Calculated properties

compound & system & lab value & method & mean atomic volume [Å^3/atom] \\
\hline
beta-moly disilicide & -0.5% uniaxial strain along [11-20] & unstrained MoSi2 (I4/mmm): volume 13.42 Å³/atom (diffraction) & hybrid DFT (HSE06) & 13.1 \\